Calculated properties

formula	symmetry	case	functional	remark	result	lab value
trigonal PdPt$_{3}$Cu$_{2}$	P$\bar{3}$m1, #164	-	r2SCAN	-	partial DOS of Pd 4d states at E$_{F}$ per eV and Pd atom 1.30; partial DOS of Pt 5d states at E$_{F}$ per eV and Pt atom 0.81; partial DOS of Cu 3d states at E$_{F}$ per eV and Cu atom 0.26	-
orthorhombic La$_{2}$Ni$_{4}$InPb	Pmm2, #25	1 + 1 superlattice	vdW-DF3-opt1	-	calculated E$_{g}$ 0.00 eV	-
tetragonal Sr$_{4}$Sb$_{2}$O	I4mm, #107	+2.4% biaxial strain in the (001) plane	TM	doubtful	energy relative to the unstrained structure 10.33 meV per atom; average in-plane normal stress (+ tensile, − compressive) 2.199 GPa	-
tetragonal sodium yttrium fluoride	P4/mmm, #123	-	PET-MAD-S 1.6 (machine-learned potential)	-	ΔH$_{f}$ -4.02 eV/atom	NaYF4 (alloy, P-6): formation enthalpy = -2311 kJ/mol (298 K, oxide melt solution calorimetry)
bixbyite indium oxide	-	-	HSEsol	-	static dielectric constant κ 10.1	-
tetragonal SrRhGa	P4/nmm, #129	-	r2SCAN	-	450 nm reflectance 46 %; 550 nm reflectance 47 %; 633 nm reflectance 56 %; 650 nm reflectance 57 %	-
monoclinic RbBaPbF$_{5}$	Cc, #9	-	r2SCAN+U	-	elastic shear modulus 13 GPa; modulus of elasticity 34 GPa	-
monoclinic SrHfV$_{2}$O$_{8}$	C2/m, #12	+1.5% uniaxial strain along [001]	r2SCAN	-	lowest Γ-point phonon frequency excluding acoustic modes (imaginary reported as negative) 29.29 1/cm; mean high-frequency relative permittivity 3.586; direction-averaged n(0) 1.894	-
orthorhombic W$_{2}$RuB$_{2}$	Pnnm, #58	-	r2SCAN	-	interband contribution to ε$_{2}$ at 0.5 eV 107; interband contribution to ε$_{2}$ at 0.75 eV 65; interband contribution to ε$_{2}$ at 1 eV 44; interband contribution to ε$_{2}$ at 1.25 eV 43; interband contribution to ε$_{2}$ at 1.5 eV 33; interband contribution to ε$_{2}$ at 2 eV 31	-
BiGeTe3	P-31m	-	r2SCAN + spin-orbit coupling	The undoped crystal's own electrons and holes change the coefficient by 10 μV/K or more up to 10¹⁸ per cm³ at 300 K, up to 10¹⁹ at 600 K and up to 10²⁰ at 900 K, and the second set's often at heavier doping and lower temperature too. Those values, of which some even have their sign reversed, hang on the gap, and on giving electrons and holes the same relaxation time. r2SCAN usually makes a gap too narrow. HSE06 gives these bands a gap of 0.08 eV	undoped conductivity σ divided by scattering time τ at 300 K 0.18 ×10¹⁸ per Ω m s; undoped conductivity σ divided by scattering time τ at 600 K 0.86 ×10¹⁸ per Ω m s; undoped conductivity σ divided by scattering time τ at 900 K 2.3 ×10¹⁸ per Ω m s	-
trigonal In$_{2}$Ga$_{4}$P$_{3}$Sb$_{3}$	P3m1, #156	-	PET-OMat-S (machine-learned potential)	-	lowest Γ-point phonon frequency excluding acoustic modes (imaginary reported as negative) 28.78 1/cm	-
monoclinic C$_{12}$H$_{13}$ClO	Cc, #9	-	r2SCAN+rVV10	-	volume per atom 9.9 Å³/atom	-